Computed values

| Formula | Symmetry | Case | Functional | Remark | Mean atomic volume [A^3/atom] | experimental value |
|---|---|---|---|---|---|---|
| orthorhombic inverse perovskite Sr3SiO | - | - | HSE06 hybrid DFT | - | 25.6 | volume = 25.54 Å³/atom (diffraction) |
| Sb2SnSe5 | P1, no. 1 | (001) biaxial strain, ε = -2.4% | r2SCAN+D3(BJ) | - | 32.4 | - |
| ZrMo2O8 | C2/m | - | rev-vdW-DF2 | - | 15.1 | ZrMo2O8 (C2/c): volume = 13.00 Å³/atom (diffraction) |
| Zn2MoO4(SeO3) | P21, no. 4 | - | r2SCAN+D3 | D3 may have made this false | 13.6 | volume = 13.87 Å³/atom (293 K, diffraction) |